BaPd2Sn2 (space group P21/m) | DFT (r2SCAN) | n(Sn 5p) per atom summed over filled states: 2.9 | occupied Sn 5p band centre relative to EF: -2.56 eV
ScTaAg (space group P4/nmm) | DFT (r2SCAN) | product of resistivity and electron mean free path along the least favourable axis: 22.6 ×10⁻¹⁶ Ω m²
Sr2SnS3 (space group Immm), hole-type charge carriers | r2SCAN + spin-orbit coupling | Seebeck coefficient at 300 K and a carrier concentration of 1e+18 cm⁻³: 626 uV/K | Seebeck coefficient at 300 K and a carrier concentration of 1e+19 cm⁻³: 428 uV/K | Seebeck coefficient at 300 K and a carrier concentration of 1e+20 cm⁻³: 233 uV/K | Seebeck coefficient at 300 K and a carrier concentration of 1e+21 cm⁻³: 58 uV/K
Ti4Mo3 (space group Cm), (010) surface, 4.7 Å film | hybrid DFT (HSE06) | theoretical energy band gap: 0.0 eV
Tl2Ac2Ti3O10 (space group I4/mmm) | r2SCAN+rVV10 | energy above the ground-state hull: 0.0 meV per atom | atomisation energy per atom: 6.42 eV per atom | volumetric mass density: 8.16 g/cm3 | DFT+SOC formation energy: -3.125 eV per atom
LiWSbO6 (space group Pbcn), (010) surface, top layer 2 O, then Li, from the bulk band edges | DFT (r2SCAN) | surface ionization potential (IP): 8.4 eV
SrGaAl (space group P-6m2) | DFT (r2SCAN) | interband contribution to ε2 at 0.5 eV: 19 | interband contribution to ε2 at 0.75 eV: 20 | interband contribution to ε2 at 1 eV: 14 | interband contribution to ε2 at 1.25 eV: 12 | interband contribution to ε2 at 1.5 eV: 22 | interband contribution to ε2 at 2 eV: 9.3
NdHfSi4C2N5 (space group Cc) | hybrid DFT (HSE06) (remark: 4f levels left out) | theoretical smallest direct band-gap energy Eg,dir: 2.33 eV
Na3Cr2USe6 (space group C2/m) | DFT (r2SCAN) | net spin moment: 0.8 μB/atom
(NH4)2MoS4 (space group Pnma) | r2SCAN+rVV10 | electron effective mass m*: 1.20 m_e
Rb3Bi2PuTe6 (space group C2/m) | r2SCAN+rVV10 | energy above the ground-state hull: 2 meV per atom | atomisation energy per atom: 3.16 eV per atom | volumetric mass density: 6.06 g/cm3 | DFT+SOC formation energy: -0.912 eV per atom
Ti8ON3 (space group C2/m) | DFT (r2SCAN) | PDOS(EF) of titanium 3d orbitals per eV per atom of Ti: 1.11 | PDOS(EF) of oxygen 2p orbitals per eV per atom of O: 0.075 | PDOS(EF) of nitrogen 2p orbitals per eV per atom of N: 0.12
Ba2RhInN (space group P4/mmm) | r2SCAN+rVV10 | product of resistivity and electron mean free path along the least favourable axis: 25.2 ×10⁻¹⁶ Ω m²
Sr3Au4Zn2In2 (space group P-3m1) | DFT (r2SCAN) | main component Vzz of the EFG tensor at Zn: 7.76 ×10²¹ V/m² | quadrupole asymmetry parameter for zinc: 0.00 | abs(CQ) for Zn: 22.9 MHz | highest Zn NQR frequency: 6.87 MHz | main component Vzz of the EFG tensor at In: 0.74 ×10²¹ V/m² | quadrupole asymmetry parameter for indium: 0.00
CaFeTeO6 (space group P-31c) | r2SCAN+U (remark: Force constants that were fitted to randomly displaced supercells do give a clearly imaginary mode, which these waves may have missed) | lattice vibrational free energy at 50 K: 70 meV per atom | lattice vibrational free energy at 100 K: 69 meV per atom | lattice vibrational free energy at 200 K: 61 meV per atom | lattice vibrational free energy at 298 K: 46 meV per atom | lattice vibrational free energy at 600 K: -35 meV per atom | lattice vibrational free energy at 1000 K: -198 meV per atom
NiCu4Al2 (space group Cm), (010) surface, 3.6 Å slab | DFT (LDA) (remark: doubtful) | DOS near EF (about ±0.2 eV): 0.523 states/eV per atom
SrGaAlS4 (space group P4/nbm) | hybrid DFT (HSE06) (remark: without LO-TO splitting) | ω_max(Γ): 493 cm⁻¹
scheelite-type ErCrO4 | r2SCAN+U | root-mean-square displacement of Er along one axis at 298 K: 0.066 Å | root-mean-square displacement of Cr along one axis at 298 K: 0.064 Å | root-mean-square displacement of O along one axis at 298 K: 0.082 Å
topaz-type Al2GeO4F2, substitutional chlorine on the oxygen site (ClO), crystallographic site 4c, frac. coords. [0.03, 0.25, 0.28] | r2SCAN with HSE06 band edges | spectral width of the emission at T = 300 K (h⁺ capture, initial q = 0): 0.88 eV
Y2BiTe (space group R-3m) | DFT (r2SCAN) | net spin moment: 0.0 μB/atom
Na4HgI4 (space group I4/m) | hybrid DFT (HSE06) | theoretical energy band gap: 4.6 eV
TiFePt6 (space group P4/mmm) | DFT (r2SCAN) | bulk modulus: 254 GPa
FeF3 (space group P4332) | r2SCAN+U, by a search for non-collinear orders | total magnetization from a noncollinear calculation: 0.00 μB per formula unit
SrYScTe4 (space group P2/m) | r2SCAN+rVV10 | highest AO figure of merit for longitudinal acoustic waves: 65.37 10⁻¹⁵ s³/kg | largest Brillouin scattering figure of merit n⁷p²/ρv: 2121 10⁻⁹ m² s/kg | dn_avg/dP: 38.49 10⁻³ per GPa | largest stress-optical coefficient: 27.31 per TPa
CaMgCu (space group P21/c) | DFT (r2SCAN) | abs(CQ) for Mg: 4.90 MHz | highest Mg NQR frequency: 1.34 MHz | main component Vzz of the EFG tensor at Cu: -2.50 ×10²¹ V/m² | quadrupole asymmetry parameter for copper: 0.39 | abs(CQ) for Cu: 13.3 MHz | highest Cu NQR frequency: 6.82 MHz
Mg6Pd5Au (space group Cmmm) | DFT (r2SCAN) | real part of the dielectric function at 633 nm: -10 | imaginary part of the relative permittivity at 633 nm: 6.1
LaYBi2 (space group R-3m) | r2SCAN+SOC | DOS near EF (about ±0.2 eV): 0.152 states/eV per atom | mean carrier speed at the Fermi energy: 6.098 10⁵ m/s
β-gallium(II) sulfide, (0001) surface, top layer S, then Ga, from the bulk band edges | r2SCAN+rVV10 | surface ionization potential (IP): 5.8 eV [observed: GaS (P63/mmc): surface ionisation energy 6.5 eV (ultraviolet photoemission in ultrahigh vacuum)]
ScHf3C2S2 (space group P3m1), neutral vacant hafnium site (VHf), 1b site (1/3, 2/3, 0.5), Hf-rich conditions | DFT (r2SCAN) | defect formation energy: 3.8 eV
Rb2NaP (space group P63/mmc), T/K = 300 | r2SCAN+rVV10 | phonon frequency below which 50% of the heat is carried for a grain size of 100 nm: 45 cm⁻¹ | phonon frequency below which 90% of the heat is carried for a grain size of 100 nm: 146 cm⁻¹
FrCoCl3 (space group P63/mmc) | r2SCAN+U+rVV10 | electron mass m* in the basal (ab) plane: 24 m_e
SrMgInAl2 (space group Imm2) | SevenNet-l3i5 (machine-learned potential) | Hill shear modulus: 16.63 GPa | Young's modulus (Voigt–Reuss–Hill average): 44.04 GPa | Poisson's ratio (Voigt–Reuss–Hill average): 0.324 | longitudinal sound speed in the polycrystalline material: 4.144 km s⁻¹ | aggregate shear-wave velocity VS: 2.115 km s⁻¹ | Debye temperature ΘD from the average sound velocity: 241.0 K